First-principles data

Task: estimate the a learned potential, harmonic, at constant volume, without any electrons' part, on a structure that the potential relaxed and DFT didn't result for Ca3Pd4Ge4 (Immm).
Answer: lattice specific heat Cv at 298 K (harmonic phonons, ML potential) 261 J/(mol K)

Q: What does DFT (r2SCAN) give for FeIr3 (P63/mmc)?
A: The convex hull distance ΔE_hull is 40 meV atom⁻¹, the cohesive energy per atom is 6.58 eV per atom, the N(EF) is 0.78 per eV per atom, the γ_band is 7.40 mJ/(mol K²), the density is 19.09 g/cm^3 and the ΔEf with SOC is -0.079 eV per atom.
Experiment gives FeIr3 (chengdeite, Pm-3m) a density of 19.3 g/cm³ (X-ray density).

Task: estimate the DFT (r2SCAN) result for Mn2Co5Ga3 (R-3m).
Answer: convex hull distance ΔE_hull 0.0 meV atom⁻¹, cohesive energy per atom 4.08 eV per atom, N(EF) 0.45 per eV per atom, γ_band 10.6 mJ/(mol K²) and density 8.78 g/cm^3

Task: estimate the DFT (r2SCAN) result for γ-TiAl.
Answer: lowest Γ-point phonon frequency excluding acoustic modes (imaginary reported as negative) 278.3 1/cm, average linear thermal expansion coefficient at 300 K 8.615 10⁻⁶/K, heat-capacity-weighted average of the mode Grüneisen parameters at 300 K 1.343, CP(T = 300 K) 45.74 J/(mol K) and entropy at 298.15 K 47.12 J/(mol K)
In the lab, TiAl (δ) shows a standard entropy of 52.3 J/(mol K) (298 K). In the lab, TiAl (γ, P4/mmm) shows a linear thermal expansion coefficient of 11 10⁻⁶/K (polycrystal, 300 K).

Task: estimate the DFT (r2SCAN) result for Ti2NbSb (P4/mmm).
Answer: convex hull distance ΔE_hull 22 meV atom⁻¹, cohesive energy per atom 4.98 eV per atom, N(EF) 0.70 per eV per atom, γ_band 6.60 mJ/(mol K²), density 7.11 g/cm^3 and ΔEf with SOC -0.394 eV per atom

Q: What does DFT (r2SCAN) give for LaPtH5 (C2/c)?
A: The convex hull distance ΔE_hull is 0.0 meV atom⁻¹, the cohesive energy per atom is 3.60 eV per atom, the N(EF) is 0.08 per eV per atom, the γ_band is 1.40 mJ/(mol K²), the density is 7.60 g/cm^3 and the ΔEf with SOC is -0.555 eV per atom.

Task: estimate the DFT (r2SCAN) result for Hf3NiIr2GaAl2 (Amm2).
Answer: convex hull distance ΔE_hull 10 meV atom⁻¹, cohesive energy per atom 6.23 eV per atom, N(EF) 0.27 per eV per atom, γ_band 5.76 mJ/(mol K²), density 12.43 g/cm^3 and ΔEf with SOC -0.896 eV per atom

Q: What does DFT (r2SCAN) give for CrAs (P63/mmc)?
A: The convex hull distance ΔE_hull is 0.0 meV atom⁻¹, the cohesive energy per atom is 3.58 eV per atom, the N(EF) is 0.32 per eV per atom, the γ_band is 1.48 mJ/(mol K²) and the density is 6.31 g/cm^3.
Experiment gives CrAs (B31 (MnP type), Pnma) a density of 6.81 g/cm³. Experiment gives CrAs (Pnma) a Sommerfeld coefficient of 9.1 mJ/(mol K²) (on a single crystal).

Q: What does r²SCAN+rVV10 give for Rb3PbCl5 (Pnma)?
A: The vibrational entropy at 50 K is 78.3 J/(mol K), the vibrational entropy at 100 K is 183.6 J/(mol K), the vibrational entropy at 200 K is 322.2 J/(mol K), the vibrational entropy at 298 K is 407.7 J/(mol K), the vibrational entropy at 600 K is 563.4 J/(mol K) and the vibrational entropy at 1000 K is 676.8 J/(mol K).

Q: What does PBEsol+DMFT give for Hf3Mn2Ag(110) (P4/mmm) (4.4 Å slab)?
A: The γel is 55.314 mJ/(mol K²).

Q: What does r²SCAN+rVV10 give for Au2BiSb (R-3m)?
A: The convex hull distance ΔE_hull is 31 meV atom⁻¹, the cohesive energy per atom is 3.24 eV per atom, the N(EF) is 0.43 per eV per atom, the γ_band is 4.08 mJ/(mol K²), the density is 12.6 g/cm^3 and the ΔEf with SOC is 0.027 eV per atom.

Task: estimate the DFT (r2SCAN) result for HfMn3Pt12 (P4/mmm).
Answer: convex hull distance ΔE_hull 4 meV atom⁻¹, cohesive energy per atom 5.94 eV per atom, N(EF) 0.69 per eV per atom, γ_band 25.9 mJ/(mol K²), density 18.27 g/cm^3 and ΔEf with SOC -0.652 eV per atom

Task: estimate the DFT-PBEsol result for KAuS (Cmcm).
Answer: lowest Γ-point phonon frequency excluding acoustic modes (imaginary reported as negative) 40.46 1/cm, average linear thermal expansion coefficient at 300 K 38.47 10⁻⁶/K, heat-capacity-weighted average of the mode Grüneisen parameters at 300 K 1.190, CP(T = 300 K) 73.68 J/(mol K) and entropy at 298.15 K 131.13 J/(mol K)

Task: estimate the r²SCAN+U result for Zn3Cr3O8 (R-3m).
Answer: convex hull distance ΔE_hull 28 meV atom⁻¹, N(EF) 0.28 per eV per atom, γ_band 9.4 mJ/(mol K²) and density 5.50 g/cm^3

Task: estimate the r²SCAN, harmonic, at constant volume result for Ti2Fe2Ir2ZnSi (P4mm).
Answer: isochoric heat capacity at 298 K from r2SCAN harmonic lattice dynamics 178.4 J/(mol K)

Task: estimate the r²SCAN+rVV10 result for CaPo (Fm-3m).
Answer: vibrational entropy at 50 K 16.8 J/(mol K), vibrational entropy at 100 K 39.6 J/(mol K), vibrational entropy at 200 K 70.2 J/(mol K), vibrational entropy at 298 K 89.2 J/(mol K), vibrational entropy at 600 K 123.6 J/(mol K) and vibrational entropy at 1000 K 149.0 J/(mol K)